Nb₅Fe (P4/mmm, no. 123), +1.6% (001) biaxial strain, out-of-plane dimension fixed | PBEsol+SOC | calculated band gap: 0.00 eV
wurtzite lithium bromide | HSE06 | calculated band gap: 6.13 eV; vs expt.: LiBr (Fm-3m): band gap 7.6 eV
tetragonal scheelite BiVO4 (I41/a), -0.8% biaxial strain in the (001) plane | PBEsol | calculated band gap: 2.09 eV
Pd6MnNiS8 (P2/m), -0.5% uniaxial strain along [100] | HSE06 | calculated band gap: 0.00 eV